We ran DFT (PBE) on Al2Cu [I4/mmm] (-2% uniaxial strain along [100]) and found that its mean atomic volume is 15 A^3/atom. In experiments on unstrained Al2Cu (I4/mcm), the volume is 14.96 Å³/atom (diffraction).

We ran r2SCAN meta-GGA on Li4Mn2AgAs3 [Pmm2] and found that its largest atomic magnetic moment is 4.05 μ_B, its saturation magnetization is 0.00 T and its min(E_non-FM) − E_FM is -401 meV per magnetic atom.

We ran r2SCAN+rVV10 on cesium fluoroborate [I-42m] and found that its mean atomic volume is 20 A^3/atom. Measurements on CsBF4 (Pnma) find a volume of 18.12 Å³/atom (diffraction).

When BaAgSn3 [I4mm] is calculated with r2SCAN meta-GGA, the ρ_calc is 6.88 g/cm3, the signed distance to the hull of all other phases (positive above) is -18 meV/atom, the cohesive energy of the solid is 3.38 eV/atom and the N(E_F) is 0.24 per eV per atom.

We ran DFT (PBEsol) on ordered Ge0.1Si0.9 [R3m] (+3% biaxial strain in the (0001) plane, other dimensions held) and found that its harmonic mean of the directional hole effective masses is 0.203 m₀.

When Ra2H3Br [P-3m1] is calculated with r2SCAN meta-GGA, the mean atomic volume is 24 A^3/atom.

We ran r2SCAN meta-GGA on BaCu3Te3 [P4/nmm] and found that its formation enthalpy is -0.5 eV/atom.

We ran r2SCAN meta-GGA on YMg2Ni [Cmcm] and found that its formation enthalpy is -0.2 eV/atom.

We ran HSE06 hybrid DFT on GeClF [P21] and found that its theoretical direct gap E_g^dir is 4.88 eV.

When PbBi2Te2Se2 [R-3m] is calculated with optB86b-vdW, the ρ_calc is 7.77 g/cm3 and the signed distance to the hull of all other phases (positive above) is -3 meV/atom.

When K2UTcO6 [Fm-3m] is calculated with HSE06 hybrid DFT, the theoretical bandgap energy is 2.0 eV.

When ordered ZnTe0.25Se0.75 [P-43m] is calculated with DFT-LDA, the bulk modulus B_0 is 67 GPa.

We ran HSE06 hybrid DFT on Bi2HgSe2Cl4 [C2/m] and found that its theoretical bandgap energy is 2.3 eV.

We ran PBEsol on HSE06 bands+SOC on zincblende boron monophosphide and found that its 300 K electron mobility averaged over x, y and z is 1391 cm²/(V s), its electron mobility μ_e in the loading direction at T = 300 K is 1391 cm²/(V s), its average electron mobility perpendicular to the stress at 300 K is 1391 cm²/(V s), its orientation-averaged mobility of holes at 300 K is 1018 cm²/(V s), its hole mobility along the stress direction at 300 K is 1018 cm²/(V s) and its μ_p (⊥ stress, avg., 300 K) is 1018 cm²/(V s). Measurements on it find an electron mobility of 120 cm²/(V s) (zincblende, 300 K, drift mobility) and a hole mobility of 70 cm²/(V s) (sphalerite, low-temperature, 298 K).

When ScHO [P21/c] is calculated with r2SCAN meta-GGA, the formation enthalpy is -2.4 eV/atom.

We ran HSE06 hybrid DFT on PtHfSe2S2 [P2/m] and found that its theoretical bandgap energy is 1.2 eV.

When caesium hexafluorobromate [R-3] is calculated with r2SCAN meta-GGA, the optical permittivity ε_opt is 2.37, the frequency of the lowest-lying optic mode at the zone centre is 67 cm⁻¹ and the frequency of the highest optical mode at the Γ point (LO–TO splitting included) is 589 cm⁻¹.

We ran r2SCAN+U+rVV10 on Co3CrI8 [C2/m] and found that its formation enthalpy is -0.3 eV/atom.

When Tl2CaGeTe4 [I-42m] is calculated with r2SCAN+rVV10, the ρ_calc is 6.57 g/cm3, the signed distance to the hull of all other phases (positive above) is 50 meV/atom and the cohesive energy of the solid is 3.24 eV/atom.

When hcp thallium metal is calculated with PET-OMAD-S (machine-learned potential), the mean atomic volume is 29 A^3/atom. As measured, it has a volume of 28.57 Å³/atom (297 K, diffraction).

When OsGa2 [I4/mmm] is calculated with r2SCAN meta-GGA, the theoretical bandgap energy is 0.0 eV.

We ran HSE06 hybrid DFT on PbF2 [P-3m1] and found that its theoretical bandgap energy is 3.3 eV. In experiments on PbF2 (phase not stated), the band gap is 5.8 eV (300 K).

When HfGe [Fm-3m] is calculated with DFT (PBE), the mean atomic volume is 20 A^3/atom.

We ran r2SCAN+rVV10, from the optical spectrum on Na4SnSb3 [Amm2] and found that its Drude plasma frequency is 2.94 eV.